{"formula": "La₂Ag₂ZnSn", "sg": "Pc, monoclinic", "case": "on the lattice of La2Pd2ZnSn", "xc": "optB86b-vdW", "theoretical band gap [eV]": 0.00}
{"formula": "Cs₂CdCl₄", "sg": "Fd3̄m, cubic", "xc": "PBE", "crystallographic density D_x [g/cm3]": 3.02, "energy relative to competing phases [meV atom⁻¹]": 56, "E_coh [eV atom⁻¹]": 2.76}
{"formula": "zinc-blende GaSb", "sg": "F4̄3m, cubic", "case": "at 1 GPa", "xc": "PBEsol", "ν (Hill average)": 0.261, "polycrystalline longitudinal sound velocity [km/s]": 4.178, "shear sound speed (polycrystalline) [km/s]": 2.376, "Debye temperature from elastic constants [K]": 259.1, "measured": "GaSb (F-43m) at ambient pressure: longitudinal speed of sound = 4.26 km/s (298 K), transverse speed of sound = 2.52 km/s, Debye temperature = 265 K (bulk value); GaSb (sphalerite, F-43m) at ambient pressure: Poisson's ratio = 0.3"}
{"formula": "LiSrMoN₃", "sg": "Pna2₁, orthorhombic", "xc": "HSE06", "theoretical minimum direct band gap [eV]": 3.59}
{"formula": "RbCrF₃", "sg": "I4/mcm, tetragonal", "xc": "PBE", "formation energy per atom [eV atom⁻¹]": -2.48}
{"formula": "CsAlS₂", "sg": "C2/c, monoclinic", "xc": "time-dependent LDA", "main peak position of the TDDFT energy-loss function [eV]": 20.1}
{"formula": "InGa₃", "sg": "Pmmn, orthorhombic", "xc": "r2SCAN", "crystallographic density D_x [g/cm3]": 6.52, "E_coh [eV atom⁻¹]": 2.65, "DOS at the Fermi level [per eV per atom]": 0.38}
{"formula": "Tl3SbTe3", "sg": "P1", "xc": "r²SCAN+rVV10", "remark": "without LO-TO splitting", "highest phonon wavenumber at q = 0 (without LO–TO splitting) [cm⁻¹]": 169}
{"formula": "Zr₂FeCoSb₂", "sg": "P4̄m2, tetragonal", "case": "double counting: fixed, kelvin: 600", "xc": "PBEsol+DMFT at 600 K with a fixed double counting, paramagnetic", "gap in the paramagnetic DMFT spectral function [eV]": 0.0, "DMFT quasiparticle mass enhancement m*/m_b": 2.3, "DMFT-calculated electronic heat capacity coefficient per f.u. [mJ/(mol K²)]": 27.2, "largest long-lived local moment along one axis in paramagnetic DMFT [Bohr magnetons]": 1.0, "largest single-axis instantaneous local moment from dynamical mean-field theory [Bohr magnetons]": 1.89}
{"formula": "Sb₂O₂ClF", "sg": "Cm, monoclinic", "xc": "HSE06+D3", "formation energy per atom [eV atom⁻¹]": -1.46}
{"formula": "antifluorite Li₂Se", "xc": "PET-OMat-S+D3(BJ) (machine-learned potential)", "average κ_L at 300 K [W/(m K)]": 15.22, "directionally averaged lattice thermal conductivity at 300 K without isotope scattering [W/(m K)]": 17.13}
{"formula": "Mo2N", "sg": "I41/amd", "xc": "r2SCAN", "formation energy per atom [eV atom⁻¹]": -0.32, "measured": "formation enthalpy = -81.89 kJ/mol (powder, 298 K, combustion calorimetry)"}
{"formula": "low-temperature 2H-BaMnO₃", "case": "double counting: following, kelvin: 600", "xc": "PBEsol+DMFT at 600 K", "minimum of the magnetic-ion character at the VBM and at the CBM (DMFT, 0 if gapless or if the gap is set by a wide band) [%]": 58}
{"formula": "In₃Al₃AsSb₅", "sg": "Pmm2, orthorhombic", "case": "neutral vacant Sb site (site 1 of 5), 24-atom cell, from the pure elements", "xc": "LDA", "remark": "doubtful: it includes the strain energy of another functional's geometry", "defect formation energy [eV]": 2.85}
{"formula": "zinc-doped GaSb with a dopant concentration of 10^20.53 cm⁻³, grown at 700 °C and anion share 0.8", "xc": "VASP (PBEsol with hybrid band edges)", "remark": "in holes, at the solubility limit", "common logarithm of the doping limit per cubic centimetre": 20.43}
{"formula": "NiMnO₂", "sg": "R3̄m, rhombohedral", "case": "start: HSE06", "xc": "G0W0 from HSE06", "E_g (G0W0/HSE06) [eV]": 3.79, "minimum spin-conserving direct band gap (HSE06+G0W0) [eV]": 4.07, "CBM exchange splitting (G0W0, HSE06 starting point) [eV]": 0.00, "energy separation between spin-up and spin-down valence band maxima from one-shot GW on HSE06 [eV]": 0.00}
{"formula": "LiSi8", "sg": "P-43m", "xc": "PBEsol", "net magnetization [μB per atom]": 0.00}
{"formula": "shandite Ni₃Sn₂S₂", "case": "at 2.5 GPa", "xc": "PBE", "average volume per atom [Å³/atom]": 16.2, "measured": "Ni3Sn2S2 (R-3m) at ambient pressure: volume = 16.25 Å³/atom (diffraction)"}
{"formula": "LiSrTiH₆", "sg": "F4̄3m, cubic", "case": "substitutional Sn impurity at the Ti site, 1 in 4", "xc": "PBEsol", "energy of substitution [eV]": 0.48}
{"formula": "Cs₃CoO₄", "sg": "I4̄2m, tetragonal", "xc": "r2SCAN", "theoretical band gap [eV]": 1.11}
{"formula": "nordenskiöldine (CaSn(BO₃)₂)", "xc": "a hybrid's calculation of manganese's light (HSE06 ΔSCF on r²SCAN+U's structure, scaled to measurement)", "luminescence energy of divalent manganese [eV]": 2.34}
{"formula": "Hg₂UO₄", "sg": "C2/m, monoclinic", "xc": "r²SCAN+rVV10", "compression modulus [GPa]": 95}
{"formula": "B₂PSb", "sg": "P4̄m2, tetragonal", "case": "at 2 GPa", "xc": "rSCAN", "electron effective mass [m0]": 0.31}
{"formula": "TbNbO₄", "sg": "Cmcm, orthorhombic", "xc": "r2SCAN", "crystallographic density D_x [g/cm3]": 5.33, "energy relative to competing phases [meV atom⁻¹]": 193}